DFT results

crystal & symmetry & system & method & average volume per atom [Å³ per atom] & observed \\
\hline
Co-Ni compound Co₂Ni₃ & No. 139 & - & DFT (r2SCAN) & 11 & - \\
Ba-Zn-Al compound Ba₂Zn₃Al & No. 69 & - & DFT (r2SCAN) & 29 & - \\
LuScTa₂O₈ (lutetium scandium tantalum oxide) & No. 3 & - & DFT (r2SCAN) & 12 & - \\
Sr-Ni-Pt-Ga compound SrNiPt₂Ga₄ & No. 166 & - & DFT (r2SCAN) & 18 & - \\
Y-Pt-Au compound Y₂PtAu & No. 123 & - & hybrid DFT (HSE06) & 22 & - \\
Ca2AlMoO6 & P21/c & - & r2SCAN+U & 11 & - \\
calcium magnesium orthosilicate (CaMgSiO₄) & No. 62 & - & DFT (r2SCAN) & 11 & volume = 12.24 Å³/atom (diffraction) \\
Hf3 O10 Se2 Zr3 & No. 7 & - & DFT (r2SCAN) & 12 & - \\
dihafnium nitride (Hf₂N) & No. 166 & - & rev-vdW-DF2 & 15 & - \\
CdSn₂As₂ (cadmium tin arsenide) & No. 166 & - & r2SCAN+rVV10 & 25 & - \\
Na3IBr2 & Immm & - & r2SCAN+rVV10 & 28 & - \\
Sr2STe & P4/nmm & - & PET-OMAD-S (machine-learned potential) & 35 & - \\
LaAlSe3 & R-3c & - & DFT (r2SCAN) & 24 & - \\
C₁₀H₁₀N₄ & No. 2 & - & r2SCAN+rVV10 & 9 & volume = 9.26 Å³/atom (203 K, diffraction) \\
Ga1 I2 In1 Se2 & No. 8 & +0.75% biaxial strain in the (010) plane & HSE06+D3(BJ) & 32 & - \\
PdAg₂Br₆ (palladium silver bromide) & No. 162 & - & vdW-DF3-opt1 & 25 & - \\